{"formula": "CoSO3·5H2O", "sg": "#1", "xc": "HSE06", "calculated band gap [eV]": 4.9}
{"formula": "clinohedrite (CaZnSiO4·H2O)", "xc": "r2SCAN", "remark": "signs depend on the cell's orientation", "piezoelectric strain coefficient (d11) [pC/N]": -3.7, "piezoelectric strain coefficient (d12) [pC/N]": 2.1, "piezoelectric strain coefficient (d13) [pC/N]": -0.6, "piezoelectric strain coefficient (d15) [pC/N]": 0.5, "piezoelectric strain coefficient (d24) [pC/N]": -1.9, "piezoelectric strain coefficient (d26) [pC/N]": 0.5}
{"formula": "Hf2CTe", "sg": "#160", "xc": "r2SCAN", "nearest neighbours (Hf–C) [Å]": 2.30, "nearest neighbours (Hf–Te) [Å]": 2.92}
{"formula": "ZrSnS2", "sg": "#166", "xc": "r2SCAN", "absorption of a small sphere in water (400 to 700 nm) [μm²/μm³]": 26, "absorption of a small sphere in water (700 to 1350 nm) [μm²/μm³]": 8.6}
{"formula": "Zr5C4O", "sg": "#166", "xc": "r2SCAN", "density [g/cm³]": 6.67, "energy above competing phases [meV/atom]": 49, "cohesive energy [eV/atom]": 7.56, "states at Fermi level [per eV per atom]": 0.30}
{"formula": "La2LuScO6", "sg": "#187", "xc": "r²SCAN+D3(BJ)-ATM", "energy of formation [eV/atom]": -3.8}
{"formula": "BaAuInAl2", "sg": "#107", "xc": "r2SCAN", "quadrupole coupling size (In) [MHz]": 30.4, "highest NQR line (In) [MHz]": 5.06, "field gradient Vzz (Al) [×10²¹ V/m²]": 1.60, "field gradient's asymmetry (Al)": 0.63, "quadrupole coupling size (Al) [MHz]": 5.66, "highest NQR line (Al) [MHz]": 1.59}
{"formula": "wurtz-stannite Cu2CdSiS4", "case": "substitutional gallium on the silicon site, 1 in 4", "xc": "HSE06", "calculated widest gap near the Fermi level [eV]": 2.263, "calculated gap between filled and empty levels [eV]": 0.000, "experiment": "undoped Cu2CdSiS4 (Pmn21): optical gap = 2.52 eV (at an unstated temperature, by diffuse reflectance spectroscopy)"}
{"formula": "CrSeBr", "sg": "P-3m1", "xc": "HSE06", "calculated band gap [eV]": 1.6}
{"formula": "Pd2Te3", "sg": "#167", "case": "substitutional iodine on the tellurium site, 1 in 18", "xc": "MS-PBEl", "remark": "doubtful: it includes the strain energy of another functional's geometry", "substitution energy [eV]": 0.7}
{"formula": "Al2B2PAs3", "sg": "#8", "xc": "HSE06", "calculated smallest direct gap [eV]": 1.197}
{"formula": "Na2CaV4O12", "sg": "#125", "xc": "r²SCAN+U", "energy of formation [eV/atom]": -2.5}
{"formula": "ordered Mg0.5Cd0.5Se", "sg": "#33", "case": "temperature: 300", "xc": "r2SCAN", "lattice thermal conductivity in its best direction at 300 K by the Boltzmann equation in r2SCAN [W/(m K)]": 5.33, "mean lattice thermal conductivity with one isotope of each element at 300 K by the Boltzmann equation in r2SCAN [W/(m K)]": 4.87, "share of the heat-carrying phonons' scattering that is by four-phonon collisions at 300 K by the Boltzmann equation in r2SCAN [%]": 17.1, "free path beyond which half of the heat is carried at 300 K by the Boltzmann equation in r2SCAN [nm]": 131.0, "lattice thermal conductivity along a at 300 K by the Boltzmann equation in r2SCAN [W/(m K)]": 4.41, "lattice thermal conductivity along b at 300 K by the Boltzmann equation in r2SCAN [W/(m K)]": 4.52}
{"formula": "aluminium monoxycarbide (Al2CO)", "sg": "#166", "xc": "r2SCAN", "lowest optical phonon at the zone centre (negative if imaginary) [cm⁻¹]": 156.3, "mean lattice thermal conductivity at 300 K [W/(m K)]": 15.37, "lattice thermal conductivity across the c axis at 300 K [W/(m K)]": 16.01, "mean lattice thermal conductivity at 300 K with a single isotope of each element [W/(m K)]": 15.39}
{"formula": "Cs2AgPdCl5", "sg": "#123", "xc": "HSE06", "calculated band gap [eV]": 1.5}
{"formula": "LiCu2AsS4", "sg": "I-42m", "xc": "r2SCAN", "calculated least direct gap [eV]": 0.86}